Computed values

formula, symmetry, case, theory, remark, result, expt.
delafossite AgAlO2, R-3m, +0.8% biaxial strain in the (0001) plane, DFT-PBEsol, -, computed Eg 1.49 eV, "unstrained AgAlO2 (3-layer polytype, R-3m): band gap = 3.2 eV (powder, diffuse reflectance)"
ordered Y2Ge0.25Si0.75Te, R-3m, -, r2SCAN+rVV10, -, color coordinate L* 66; a* 2; b* coordinate in CIELAB colour space 3; CIELAB chroma 4, -
Li4Th3Si4, Immm, -, "r2SCAN, intrinsic part, bands filled at 300 K", -, "σSH (r2SCAN, spin ∥ spin current) 112 ħ/e S/cm; spin Hall conductivity σSH from the r2SCAN meta-GGA -77 ħ/e S/cm", -
ScFeCo2C, P4/mmm, -, DFT-r2SCAN, -, product of resistivity and electron mean free path along the least favourable axis 76.6 ×10⁻¹⁶ Ω m², -
MgV6O5F19, P1, -, r2SCAN+U+rVV10, -, electron effective mass 30.00 m_0, -
K2TeBr4, I4/mmm, -, r2SCAN+rVV10, -, per-atom electron population of the occupied K(3p) states 6.0; occupied K 3p band centre relative to the VBM -13.29 eV; per-atom electron population of the occupied Te(5s) states 2.0; occupied Te 5s band centre relative to the VBM -10.27 eV; per-atom electron population of the occupied Te(5p) states 3.6; occupied Te 5p band centre relative to the VBM -2.57 eV, -
VMnFeIn, F-43m, -, DFT-PBEsol, doubtful, density 8.814 g/cm^3; average nearest-neighbor distance 2.567 Å; length of lattice vector a 5.929 Å; average distance from the In site to its 8 nearest neighbors 2.567 Å, -
MnIr6Al5(010) slab, Cmmm, "top layer Ir2Al2, then MnIr2Al", DFT-r2SCAN, -, specific surface energy 2.28 J m-2, -
ordered PbZr0.5Ti0.5O3, R3m, Cr_i defect, DFT-HSE06, -, zero-phonon line for electron capture in charge state +3 1.98 eV; reorganization energy for electron capture by the q = +3 defect 0.62 eV; average phonon energy for electron capture in charge state +3 61 meV; classical nonradiative multiphonon (NMP) barrier for electron capture in charge state +3 0.75 eV; PL band maximum ħω_max for radiative capture of a CBM electron in charge state +3 1.36 eV; emission FWHM at room temperature for electron capture in charge state +3 0.50 eV, -
monoclinic SrAl2O4, -, -, DFT-r2SCAN, -, shear modulus 49 GPa; E 123 GPa, -
ordered Mg2.5Zn0.5N2, Pmmn, "P_N defect (6-fold site), 1 out of 16", DFT-r2SCAN, -, length of lattice vector a 6.837 Å; unit-cell parameter b 7.111 Å; lattice parameter c 5.187 Å; avg. dopant–NN distance (6 neighbors) 2.432 Å; relative change in volume per atom 3.842 %, -
LaNi4Al, P-6m2, -, DFT-r2SCAN, -, "hyperbolic bandwidth 0.00 eV; mean ε2 over 800–2500 nm (interband only, no Drude term) 48", -